DFT results

Sr6SeSTe4 (space group C2/m) was studied in rMS-RPBEl (remark: doubtful), where its electron band mass equals 0.38 m_0.
Within HISS, the (010) face of CdAuKS2 (space group P2/c) (5.3 Å thin film) is found to have a surface ionisation energy of 5.69 eV.
Within PBEsol, Sr substituting for Bi in Bi2Ge3O9 (space group P63/m) (1 in 4) is found to have a calculated widest gap in the density of states around EF of 2.943 eV and a calculated HOMO-LUMO gap of 0.039 eV.
MnCaBaS3 (space group Pnma) was studied in r2SCAN shifted to the HSE06 gap, where its refractive index for 589 nm light polarised parallel to the a-axis equals 2.37, its refractive index at 589 nm for light polarized along b equals 2.38 and its refractive index n in the crystallographic c direction at λ = 589 nm equals 2.36.
Mn(IO3)2 (space group P21) was studied in r2SCAN shifted to the HSE06 gap, where its photon energy hν at the 1 per micron onset of direct absorption equals 3.47 eV, its calculated blueshift of the absorption onset from the bandgap equals 0.06 eV, its photon energy hν at the 10 per micron onset of direct absorption equals 3.68 eV, its direct absorption coefficient at 589 nm equals 0.00 per μm and its ideal solar cell efficiency for a 0.5 μm thick absorber with direct absorption only equals 1.3 %.
N3H13S2O8 (space group C2/c) was studied in r2SCAN+rVV10, where its atomic volume equals 8.2 Å³ per atom. In the lab, it shows a volume of 8.65 Å³/atom (293 K, diffraction).
fresnoite (TiBa2Si2O8) was studied in r2SCAN+U ΔSCF, scaled to measurement, where its predicted lowest Ce³⁺ 4f → 5d excitation energy equals 3.71 eV.
Mg(Ga) in monoclinic AlGaO3 was studied in r2SCAN with HSE06 band edges (remark: further charges may be stable), where its FWHM at 300 K of the luminescence from electron capture by a centre of charge 0 equals 0.75 eV.
Within PET-OMat-S (machine-learned potential), TlCuBrI (space group P3m1) is found to have a ΔEf of -0.54 eV/atom.
Ti2Ta2GeSi (space group P4mm) was studied in PBEsol, where its min. optical phonon freq. at Γ (imag. as negative) equals 82.77 1/cm.
Within r2SCAN + spin-orbit coupling, SnTi2CaO6 (space group Amm2) is found to have a σa/τ (undoped, 900 K) of 4.9e-05 ×10¹⁸ per Ω m s, a b-axis electrical conductivity per relaxation time σ/τ of the undoped material at 900 K of 5e-05 ×10¹⁸ per Ω m s and a σcc/τ at zero doping and T = 900 K of 5.7e-05 ×10¹⁸ per Ω m s.
Within PET-OMat-S (machine-learned potential), AlTlCu2S4 (space group I-42m) is found to have a bulk modulus B0 of 66 GPa.
Fe2PdSb6 (space group P21212) was studied in r2SCAN+rVV10, where its largest atom-resolved magnetic moment equals 1.63 Bohr magnetons, its magnetic polarization J equals 0.00 T, its unsigned degree of spin polarisation at EF equals 0.00 % and its min(E_non-FM) − EFM equals -49.8 meV per magnetic atom.
Within r2SCAN, AlLi2CsO3 (space group Ama2) is found to have a bulk modulus B0 of 75 GPa.
YBa2PoO6 (space group R-3) was studied in r2SCAN, where its local magnetic moment on Po equals 0.08 Bohr magnetons and its local magnetic moment on O equals 0.10 Bohr magnetons.
Within PBEsol, HfSrBaS4 (space group P21/m) is found to have a min. optical phonon freq. at Γ (imag. as negative) of -62.31 1/cm, an orientationally averaged electronic relative permittivity εr,∞ of 5.072 and a static refractive index n(0) averaged over directions of 2.252.